First-principles data

CaCF (C2/m)
functional: r2SCAN
hull distance: 72 meV atom⁻¹
cohesive energy of the solid: 5.69 eV per atom
volumetric mass density: 2.71 g/cm^3

NaLiZrF$_6$ (P312)
functional: PBEsol
V/N: 12.5 Å3/atom

La$_3$CuO$_5$ (P2$_1$/m), no spin
functional: r2SCAN
computed min. direct gap: 3.05 eV

CaEu2Al2Ge4 (C2/m)
functional: r2SCAN
per-atom electron population of the occupied Eu(5d) states: 1.8
occupied Eu 5d band center relative to the Fermi level: -3.30 eV
per-atom electron population of the occupied Eu(4f) states: 6.9
occupied Eu 4f band center relative to the Fermi level: -0.31 eV
per-atom electron population of the occupied Al(3p) states: 1.9
occupied Al 3p band center relative to the Fermi level: -4.42 eV

Ag$_2$Nb$_2$S$_5$ (P2$_1$/m)
functional: r2SCAN+rVV10
formation enthalpy: -0.86 eV per atom

BaBi$_2$O$_4$ (C2/m), nickel replacing bismuth, site 4i at 0.43 0 0.74
functional: r2SCAN+rVV10 with HSE06 band edges
E(1+/0) - E$_{VBM}$: 0.94 eV
E$_{CBM}$ - E(1+/0): 2.77 eV
E(0/1-) - E$_{VBM}$: 2.02 eV
E$_{CBM}$ - E(0/1-): 1.70 eV

Au$_2$Pd$_2$SnSb (R3m)
functional: PET-OMAD-S (machine-learned potential)
minimum optical phonon frequency ω$_{min}$ at the Γ point (imaginary modes negative): 58.88 cm-1

(20$\bar{1}$) Zr$_3$Fe surface (C2/m), top layer Zr, then ZrFe
functional: r2SCAN
direction-averaged surface stress (tensile positive): 1.3 N/m

Sc$_2$Zn$_2$Ga (P4/mbm)
functional: r2SCAN
ρλ figure of merit along the worst transport axis: 15.3 ×10⁻¹⁶ Ω m²

SeI$_2$Cl$_6$ (C2/c)
functional: r2SCAN+rVV10
computed bandgap: 1.77 eV

ZrIrCo$_4$ (F$\bar{4}$3m), +1% uniaxial strain along [001]
functional: BLYP
computed bandgap: 0.00 eV

Li$_5$SbO$_4$ (P2$_1$/m)
functional: r2SCAN
E(VB) − E(VB−1): 0.27 eV

lanthanum oxyselenide (P$\bar{3}$m1)
functional: r2SCAN shifted to the HSE06 gap
long-wavelength index of refraction: 2.23
electronic dielectric constant: 4.95
n at 589 nm: 2.30
long-wavelength birefringence: 0.049
Δn at 589 nm: 0.054
Abbe number V$_d$: 22

BaSr$_3$SSe$_3$ (Pmmm)
functional: rMS-RPBEl
reciprocal of the direction-averaged inverse hole effective mass: 0.536 m0
ΔE$_{mix}$ vs. Pmmm Ba$_4$SSe$_3$ and Pmmm Sr$_4$SSe$_3$: 13.17 meV atom⁻¹

CdZnTe$_2$ (I$\bar{4}$2d)
functional: HSE06+D3
formation enthalpy: -0.50 eV per atom

(001) indium vanadate surface (I4$_1$/a)
functional: r2SCAN
specific surface energy: 0.62 J m⁻²

CaBiCoO5 (P21/c)
functional: r2SCAN+U
Bi quadrupolar coupling constant C$_Q$ (absolute value): 234 MHz
max. NQR freq. (Bi): 36.4 MHz
zz component of the Co electric-field-gradient tensor in its principal axis system: 16.5 ×10²¹ V/m²
Co quadrupolar asymmetry parameter η$_Q$: 0.20
Co quadrupolar coupling constant C$_Q$ (absolute value): 168 MHz
max. NQR freq. (Co): 35.9 MHz

A15 triniobium aluminide
functional: r2SCAN
formation enthalpy: -0.22 eV per atom
measured: formation enthalpy = -77 kJ/mol, or -0.2 eV/atom (powder, 298 K, Knudsen effusion vapour pressure)

BiAlO$_2$S (P4mm)
functional: BEEF-vdW
reciprocal of the direction-averaged inverse hole effective mass: 0.635 m0
VRH shear modulus G: 51.04 GPa
Young's modulus E in the Hill approximation: 131.9 GPa
second-order elastic constant C$_{11}$: 190.8 GPa
second-order elastic constant C$_{12}$: 114.8 GPa

KGeP (P3m1)
functional: M06-2X
computed minimum direct band gap: 3.622 eV

CaInP (P3m1)
functional: r2SCAN+rVV10 shifted to the HSE06 gap
long-wavelength index of refraction: 3.29
electronic dielectric constant: 10.8
n at 589 nm: 4.37
long-wavelength birefringence: 0.015
Δn at 589 nm: 0.176
photon energy at which the direct absorption coefficient reaches 1 μm⁻¹: 1.85 eV

Zn$_2$MnWN$_4$ (I$\bar{4}$2m)
functional: r2SCAN and HSE06
effective e$_{33}$ along the optimum direction: 0.36 C m⁻²
piezoelectric coefficient d$_{33}$ maximized over crystal orientation: 2.3 pC/N
largest piezoelectric shear constant d: 6.4 pC/N
hydrostatic piezoelectric strain coefficient (magnitude): 0.0 pC/N
longitudinal piezoelectric g constant maximised over direction: 20.9 mV m/N
maximum k_t²: 0.5 %

Rb$_6$Mn$_2$CrCl$_{12}$ (I4/mmm)
functional: HSE06
maximum absolute local magnetic moment on Mn (atomic-sphere integration): 4.49 μ_B
maximum absolute local magnetic moment on Cr (atomic-sphere integration): 3.49 μ_B

Zr2CrPd9 (P4/mmm)
functional: r2SCAN
⟨V$_{Bader}$⟩(Zr): 12.3 Å³
⟨V$_{Bader}$⟩(Cr): 11.4 Å³
⟨V$_{Bader}$⟩(Pd): 16.9 Å³

aluminum nitride (P4$_2$/mnm), +1% biaxial strain in the (110) plane
functional: TASK
computed minimum direct band gap: 5.427 eV
measured: AlN (F-43m): smallest direct gap = 5.93 eV (film, spectroscopic ellipsometry)

Ag$_2$CdSiSe$_4$ (I$\bar{4}$2m)
functional: r2SCAN with spin–orbit coupling
remark: The undoped crystal's own electrons and holes change the coefficient by 10 μV/K or more up to 10¹⁹ per cm³ at 900 K, and the second set's often at heavier doping and lower temperature too. Those values hang on the gap, and on giving electrons and holes the same relaxation time. r2SCAN usually makes a gap too narrow. HSE06 gives these bands a gap of 1.40 eV
ratio of electrical conductivity to relaxation time at 600 K without doping: 0.0024 ×10¹⁸ per Ω m s
ratio of electrical conductivity to relaxation time at 900 K without doping: 0.060 ×10¹⁸ per Ω m s

Ag$_2$GaSn (P4/mmm)
functional: r2SCAN
unscreened free-carrier plasma energy ħω_p: 9.01 eV
minimum principal-axis bare plasma energy ħω_p,min: 8.20 eV
position of the lowest plasmon resonance: 12.75 eV
localised surface plasmon Q factor (−ε$_1$/ε$_2$) for 633 nm light: 1.2
solar-weighted absorptance of an optically thick sample: 19 %
T$_{lum}$ (film thickness 10 nm): 23 %

InGaN2 (R3m), Se substituting for N (next to 1 Ga and 3 In), 1 in 14
functional: PBEsol
ΔE$_{sub}$: 1.88 eV

TiVN (P2$_1$/c)
functional: r2SCAN
electronic density of states at the Fermi level N(E$_F$): 0.46 per eV per atom

α-Ga$_4$GeO$_8$, antisite gallium on the germanium sublattice
functional: DD-RSH-CAM
remark: further charges may be stable
no-phonon line energy for electron trapping by the defect in charge state 0: 3.67 eV
lattice relaxation energy for electron capture by the 0 charge state: 1.53 eV
⟨ħω⟩ (e⁻ capture, initial q = 0): 54 meV
lower bound on the Huang–Rhys factor S for electron capture in charge state 0: 28.0
classical barrier for nonradiative electron capture in the 0 charge state: 0.76 eV
vertical emission energy for radiative electron capture by the 0 state: 2.15 eV

BaCrCl$_4$ (C2/m)
functional: r2SCAN+U+rVV10
hull distance: 57 meV atom⁻¹
volumetric mass density: 3.20 g/cm^3

Sc$_3$CoIn$_3$Sn$_2$ (P$\bar{6}$2m)
functional: r2SCAN
per-atom electron population of the occupied Sc(3d) states: 1.9
occupied Sc 3d band center relative to the Fermi level: -1.91 eV
per-atom electron population of the occupied Co(3d) states: 7.9
occupied Co 3d band center relative to the Fermi level: -1.91 eV
per-atom electron population of the occupied In(5s) states: 1.1
occupied In 5s band center relative to the Fermi level: -6.42 eV